First-principles data

## Tl$_2$CsSbBr$_6$ [R3]
r2SCAN+rVV10 results
calculated E$_g$^dir (with SOC): 2.79 eV

## ordered CsI$_{0.8}$Cl$_{0.2}$ [Immm]
r2SCAN+rVV10 results
calculated E$_g$^dir (with SOC): 4.12 eV

## Ba$_3$Sb$_2$S$_7$ [C2/c]
r2SCAN+rVV10 results
calculated E$_g$^dir (with SOC): 2.19 eV

## LaAgTe2 [P21/c]
r2SCAN+rVV10 results
calculated E$_g$^dir (with SOC): 1.50 eV

## Sn$_2$CaBr$_6$ [C2/m]
r2SCAN+rVV10 results
calculated E$_g$^dir (with SOC): 2.71 eV

## Sn$_2$RbBr$_5$ [I4/mcm]
r2SCAN+rVV10 results
calculated E$_g$^dir (with SOC): 2.68 eV
measured: optical gap = 3.08 eV (powder, 295 K, diffuse reflectance)

## SnHPO$_4$ (tin(II) hydrogen phosphate) [P2$_1$/c]
r2SCAN+rVV10 results
calculated E$_g$^dir (with SOC): 3.68 eV

## GaMgBiS$_4$ [Imma]
DFT-r2SCAN results
calculated E$_g$^dir (with SOC): 1.17 eV

## Mg4HgS5 [R3m]
DFT-r2SCAN results
calculated E$_g$^dir (with SOC): 1.69 eV

## TlAgTe [Pnma]
r2SCAN+rVV10 results
calculated E$_g$^dir (with SOC): 0.69 eV

## InTl$_3$O$_6$ [R-3]
DFT-r2SCAN results
calculated E$_g$^dir (with SOC): 0.11 eV

## Tl$_2$Rb$_3$Br$_9$ [P-3m1]
r2SCAN+rVV10 results
calculated E$_g$^dir (with SOC): 0.28 eV

## Ba$_2$TeO$_5$ [C2]
DFT-r2SCAN results
calculated E$_g$^dir (with SOC): 3.46 eV

## CaSb3O4Br3 [I4mm]
r2SCAN+rVV10 results
calculated E$_g$^dir (with SOC): 1.31 eV

## PtGeSeS2 [C2/m]
r2SCAN+rVV10 results
calculated E$_g$^dir (with SOC): 1.08 eV

## CsRbMgPb [Ama2]
DFT-r2SCAN results
calculated E$_g$^dir (with SOC): 0.37 eV

## Li3PaS4 [P2/c]
DFT-r2SCAN results
calculated E$_g$^dir (with SOC): 1.87 eV

## WZn$_2$MgN$_4$ [I-42m]
DFT-r2SCAN results
calculated E$_g$^dir (with SOC): 2.60 eV

## Ag2HgSiTeS3 [Cm]
r2SCAN+rVV10 results
calculated E$_g$^dir (with SOC): 0.73 eV

## SnKCsTe$_2$Se [P-1]
r2SCAN+rVV10 results
calculated E$_g$^dir (with SOC): 1.52 eV

## V$_4$Bi$_6$SrO$_{20}$ [P-1]
DFT-r2SCAN results
calculated E$_g$^dir (with SOC): 3.04 eV

## TaInPdO$_6$ [P4$_2$nm]
DFT-r2SCAN results
calculated E$_g$^dir (with SOC): 1.50 eV

## AcSr$_2$KSe$_4$ [P2/m]
r2SCAN+rVV10 results
calculated E$_g$^dir (with SOC): 1.80 eV

## BiScO$_3$ (bismuth scandate) [R3c]
DFT-r2SCAN results
calculated E$_g$^dir (with SOC): 3.23 eV